r²SCAN predicts that YPbH2 (P63/mmc) has a V/N of 16.6 Å³/atom. r²SCAN+rVV10 gives monoclinic Hg2Sb3Br (C2/c) a V/N of 31.3 Å³/atom. optB88-vdW predicts that rutile RuO2 (at 6 GPa) has a V/N of 10.5 Å³/atom. In the lab, RuO2 (P42/mnm) at ambient pressure shows a volume of 10.45 Å³/atom (diffraction). r²SCAN gives rhombohedral Zn5I2O12 (R-3) a V/N of 10.7 Å³/atom. vdW-DF-C09 predicts that rhombohedral ordered Mg0.5Cd0.5Se (R3m) has a V/N of 27.8 Å³/atom. r²SCAN+rVV10 gives tetragonal InRhLa2 (P4/mmm) a V/N of 26.4 Å³/atom. GGA-PBEsol predicts that wurtzite AlSb (P63mc) (+0.8% biaxial strain in the (0001) plane) has a V/N of 29.7 Å³/atom. In experiments on unstrained AlSb (F-43m), the volume is 28.86 Å³/atom (diffraction). r²SCAN predicts that rhombohedral Ti7C (R3m) has a V/N of 15.8 Å³/atom.